Compound, Space group, Case, Theory, Remark, Result, measured
triclinic ordered GeSe₀.₂₅S₀.₇₅, "P-1, No. 2", "F-on-S substitution (F_S), site multiplicity 2, Wyckoff letter i, coordinates 0.3, 0.81, 0.85", r²SCAN+rVV10 with HSE06 band edges, -, "ZPL position for electron capture by a center of charge 0 0.87 eV; relaxation energy E_rel (electron capture, initial charge 0) 0.23 eV; mean phonon energy ħω for electron capture at q = 0 21 meV; HR factor S, lower limit (e⁻ capture, charge state 0) 11.2; classical barrier for electron capture by multiphonon emission at a center of charge 0 0.44 eV; photoluminescence peak energy for radiative recombination of a conduction-band electron with the defect in charge state 0 0.64 eV", -
nitratine (NaNO3), R-3c, -, r2SCAN, without LO-TO splitting, top zone-centre optical mode 1410 cm⁻¹, "NaNO3 (R-3c): highest zone-centre phonon 1384 cm⁻¹ (powder, film, micro-Raman)"
CaVSi4O11, Pna21, -, r²SCAN+U, -, C11 108 GPa; C12 35.5 GPa; C13 41.8 GPa; C22 33.0 GPa; C23 27.7 GPa; C33 124 GPa, -
orthorhombic Y₂Ru₅B₄, "Fmmm, No. 69", -, r2SCAN, -, plasma frequency ω_p 3.17 eV; rms band velocity at the Fermi level 2.95 ×10⁵ m/s; product of electrical resistivity ρ and carrier mean free path λ 15.7 ×10⁻¹⁶ Ω m²; minimum plasma energy ħω_p 2.71 eV; maximum plasma frequency 3.91 eV; electrical resistivity times electron mean free path (ρ·λ) for transport along the best axis 11.9 ×10⁻¹⁶ Ω m², -
orthorhombic Y₆Ag₅, "Immm, No. 71", -, r2SCAN, -, 400–700 nm absorption cross section per volume of a sphere in water in the small-particle limit 34 μm²/μm³; 700–1350 nm absorption cross section per volume of a sphere in water in the small-particle limit 7.4 μm²/μm³, -
tetragonal Ti₅RhPt₂, "P-4m2, No. 115", -, r2SCAN, -, ε_2 at 3 eV excluding the intraband (Drude) term 19; ε_2 at 5 eV excluding the intraband (Drude) term 11, -
Mg3(AsO4)2, Cmce, -, r2SCAN, -, average volume of magnesium atoms by Bader partitioning 4.6 Å3; average volume of arsenic atoms by Bader partitioning 7.3 Å3; average volume of oxygen atoms by Bader partitioning 13.9 Å3, -
orthorhombic CsPbF₅, "Imma, No. 74", -, r2SCAN, -, splitting of the top two valence bands 0.00 eV, -
tetragonal Sr₃RhTi₂O₉, "P4/mmm, No. 123", -, r2SCAN, -, 400–700 nm absorption cross section per volume of a sphere in water in the small-particle limit 5.0 μm²/μm³; 700–1350 nm absorption cross section per volume of a sphere in water in the small-particle limit 3.1 μm²/μm³, -
tetragonal ordered Sn₀.₅Ge₀.₅Se₂, "P-42c, No. 112", -, HSE06, -, "calculated smallest direct band-gap energy E_g,dir 1.31 eV; calculated band-gap energy (incl. SOC) 1.25 eV; calculated lowest direct bandgap including spin-orbit interaction 1.25 eV", -
orthorhombic Ag₂GeTeS₂, "Imm2, No. 44", -, r²SCAN+rVV10, -, 4d-projected electron count per Ag site in the occupied bands 9.8; occupied Ag 4d band center relative to the valence band maximum -3.63 eV; 4s-projected electron count per Ge site in the occupied bands 1.3; occupied Ge 4s band center relative to the valence band maximum -10.28 eV; 4p-projected electron count per Ge site in the occupied bands 2.3; 5s-projected electron count per Te site in the occupied bands 1.8, -
orthorhombic Ti₃Ta₂MoB₄, "Amm2, No. 38", -, r2SCAN, -, V_zz(Ta) 16.3 ×10²¹ V/m²; Ta-site field-gradient asymmetry parameter 0.34; absolute value of the nuclear quadrupole coupling constant of tantalum 1251 MHz; highest Ta NQR frequency 265 MHz; V_zz(Mo) 2.95 ×10²¹ V/m²; Mo-site field-gradient asymmetry parameter 0.05, -
hexagonal Tb₃CuSiSe₇, "P6₃, No. 173", "vacancy on the Si sublattice (V_Si), at the defect's most favorable μ limit", r²SCAN with HSE06 band edges, further charges may be stable, defect formation energy of the 0 charge state for E_F at the valence band edge 2.35 eV; defect formation energy of the -2 charge state for E_F at the valence band edge 4.32 eV; defect formation energy of the -3 charge state for E_F at the valence band edge 5.85 eV; defect formation energy of the -4 charge state for E_F at the valence band edge 7.21 eV, -
monoclinic K₂WCl₂F₄, "C2/m, No. 12", -, r²SCAN+U, -, electron effective mass m_e* along the b direction 4.7 m_e, -
BiZrO4, P-1, -, r2SCAN, -, mean on-site force constant Φ_ii of Bi 309 N/m; mean on-site force constant Φ_ii of Zr 307 N/m; mean on-site force constant Φ_ii of O 174 N/m, -
monoclinic C₁₄H₁₄MnN₂O₅S₂(001) surface, "C2/c, No. 15", "top layer H (out of CHS), then half a layer of H, CS (out of CHS), H, C, 2 C, O, CH, C, HO, C, N, H, H, MnO, H, H, N, C, HO, C, CH, O, 2 C, C, H and CHS", r²SCAN+rVV10, -, cleavage energy per unit area 21.0 meV Å⁻²; mean of the two principal surface stresses (tension positive) 0.1 N/m, -
MgZnSe2, Pna21, -, r²SCAN+rVV10, -, energy above the ground-state hull 24 meV/atom; cohesive energy of the solid 3.35 eV per atom; D_calc 4.24 g/cm³, -
usovite-type Ba₂CaCuV₂F₁₄, -, -, r²SCAN+U, -, B_0 57 GPa, -
rhombohedral Ca₃TcO₆, "R-3, No. 148", -, r2SCAN, -, heat of formation -2.6 eV per atom, -
orthorhombic UAu₂Al₂, "Cmme, No. 67", -, SevenNet-0 (machine-learned potential), not the ground state, elastic stiffness constant C44 35.20 GPa; Poisson's ratio ν_H in the Hill approximation 0.394; longitudinal sound speed in the polycrystalline material 3.554 km s⁻¹; transverse acoustic velocity v_T in polycrystalline form 1.484 km s⁻¹; Debye characteristic temperature from elastic data 184.3 K, -
orthorhombic KAuO₂, "Pmmm, No. 47", electrons in the conduction band, HSE06+SOC, -, "Seebeck coefficient (1e+18 cm⁻³ doping, 300 K) -552 μV K⁻¹; Seebeck coefficient (1e+19 cm⁻³ doping, 300 K) -355 μV K⁻¹; Seebeck coefficient (1e+20 cm⁻³ doping, 300 K) -171 μV K⁻¹; Seebeck coefficient (1e+21 cm⁻³ doping, 300 K) -55 μV K⁻¹", -
wurtz-stannite Ag₂CdSnS₄, -, electrons in the conduction band, HSE06+SOC, -, "Seebeck coefficient (1e+18 cm⁻³ doping, 600 K) -362 μV K⁻¹; Seebeck coefficient (1e+19 cm⁻³ doping, 600 K) -178 μV K⁻¹; Seebeck coefficient (1e+20 cm⁻³ doping, 600 K) -57 μV K⁻¹", -
monoclinic GaBNP, "C2/m, No. 12", -, MGGAC, -, directional harmonic mean hole mass ⟨1/m_h*⟩⁻¹ 0.481 m_e, -
triclinic C₁₆H₁₀BrNO₃, "P-1, No. 2", -, r²SCAN+rVV10, -, energy above the ground-state hull 275 meV/atom; cohesive energy of the solid 5.36 eV per atom; D_calc 1.83 g/cm³, -